First-principles data

formula, symmetry, case, theory, V/N [Å^3/atom], experimental value
Ba4 O1 Sb2, I4mm, -, r2SCAN+rVV10, 36, Ba4 O1 Sb2 (I4/mmm): volume 33.55 Å³/atom (diffraction)
cubic dicalcium stannide, Fm-3m, -, PBE, 36, -
F1 Lu1 O10 Rb2 Si4, P2₁/m, -, r2SCAN, 15, "volume 15.16 Å³/atom (298 K, diffraction)"
Nb7 Sc1, Im-3m, -, r2SCAN, 18, -
zinc selenide (ZnSe), -, -, PBE, 24, volume 22.55 Å³/atom (diffraction)
AgIn, P-6m2, -, PBE+D3(BJ), 20, -
Li1 P2 Pa1, Pbcn, -, r2SCAN, 21, -
T2-MgAl₂C₂, -, -, PBEsol, 11, "volume 11.49 Å³/atom (298 K, diffraction)"
Br4 Hg2 O5 Sb4, C2, -, r2SCAN, 26, -
O13 Pb3 V4, P3, -, r2SCAN, 16, -
stishovite (silica), -, +2% uniaxial deformation along [110], PBEsol, 8, unstrained SiO2 (P42/mnm): volume 7.75 Å³/atom (diffraction)
zinc oxide (ZnO), F-43m, (111)-plane biaxial strain: +1%, LDA, 12, unstrained ZnO (P63mc): volume 11.80 Å³/atom (diffraction)
Cd2 Si2 Sr1, I4/mmm, -, PET-OMAD-S (machine-learned potential), 22, -
Al2SeS, P63mc, -, PET-OMat-S+D3(BJ) (machine-learned potential), 23, -
Br3 Re1 Se1, C2/m, -, r2SCAN+rVV10, 25, -
Ag3 C2 Sc2 Ti1, R-3m, -, r2SCAN, 15, -
As2 K1 Pt2, P4/nmm, -, r2SCAN, 20, -
CdTcI2Cl4, P-1, -, r2SCAN+rVV10, 27, -
Cs2 H3 Li1, P4/mmm, -, r2SCAN, 23, -
PbBiO2Cl, P4/mmm, -, r2SCAN, 20, PbBiO2Cl (Cmcm): volume 19.49 Å³/atom (diffraction)
Pd2InSe3, P-3m1, -, r2SCAN+rVV10, 21, -
Hg1 Na2 O2, I4/mmm, -, LDA, 14, volume 15.58 Å³/atom (diffraction)
Ce1 Fe1 N1 P1, P4/nmm, -, r2SCAN, 14, -
Ac1 K1 O4 Pd2, P4/mmm, -, r2SCAN, 15, -